Simulation summary

compound; space group; case; theory; remark; calculated bandgap energy [eV]; measured
SrPt2GaAl; I-4m2; -; HSE; -; 0.0; -
Zn7Al22O40; P1; -; r²SCAN; -; 4.7; -
Au3Ge; Pm-3m; -; DFT-LDA; -; 0.0; -
Cs5AsSe4; P21; -; HSE06+D3; -; 2.4; -
Sr2RuFeO6; C2/m; -; GGA-PBEsol; -; 0.0; -
titanium tritelluride; P21/m; -; HSE; -; 0.0; -
Cs2RhCl4F2; C2/m; -; r2SCAN+rVV10; -; 0.3; -
CuPt-ordered Ga2AsSb; R3m; +1.5% biaxial strain in the (0001) plane; TASK; doubtful: so small a gap may close between the k-points; 0.1; unstrained GaAs0.5Sb0.5 (alloy, F-43m): band gap 0.81 eV
Cs2PtI6; Fm-3m; -; HSE; -; 1.1; optical gap 1.3 eV (powder, UV-vis-NIR with integrating sphere)
AlBN2; R3m; +2.25% shear strain between [1-100] and [0001]; TASK; -; 4.0; -
ZnPdRh2O6; Cmmm; -; HSE; -; 0.0; -
Ag2WBr6; R-3; +1.5% biaxial strain in (0001), no Poisson relaxation; DFT-LDA; -; 0.0; -
Ca2CdAsBi; Cmc21; -; HSE; -; 0.8; -
Cu0.125Ag0.875GaSe2; I-42d; substitutionally disordered alloy; HSE; -; 1.4; -
GeSi3C3Sn; Pmm2; -; HSE; -; 0.0; -
Nb4V2Ga3N3; C2/c; -; r²SCAN; -; 0.0; -
kagome potassium vanadium antimonide; -; -; r2SCAN+rVV10; -; 0.0; band gap 0 eV (a metal, no gap)
Ba6Al4(B6O13)(B6O14)(BO3)2; P-1; r2SCAN-optimized structure; r2SCANh; -; 6.0; -
YAuGe; Imm2; -; HSE; -; 0.0; YAuGe (P63mc): band gap 0 eV (a metal, no gap)
zirconium; Fm-3m; -; N12; -; 0.0; Zr (P63/mmc): band gap 0 eV (a metal, no gap)
(10-10)-oriented Ag5Se surface; P-62m; 8.7 Å thick; AM05; -; 0.0; -
MgAg2SnSe4; I-42m; -; HSE; -; 1.0; -
AgBiF4; I41/amd; -; HSE; -; 4.8; -
orthorhombic Mo5TeO16; -; -; r²SCAN; -; 0.3; -
WFe4Zn; F-43m; -; HSE; -; 0.0; -
Sn; C2/m; -; HSE; -; 0.3; Sn (α, Fd-3m): band gap 0.0 eV (300 K)
BaIn2P2; P21/c; -; r2SCAN+rVV10; -; 1.4; -
DyMoO4F; P21/c; -; r²SCAN; 4f levels left out; 4.2; -
Cd4As2I3; Pa-3; based on the r²SCAN-rVV10 crystal structure; B3LYP; -; 2.5; -
Sn7S2Se2Te3; C2/m; using the Pb7S2Se2Te3 cell parameters; HSE; -; 0.2; -
Y3CuO5; P21/m; -; r²SCAN; -; 2.6; -
TiAs2S6; R3; biaxially strained by +0.75% in the (0001) plane; HSE06+D3; -; 2.3; -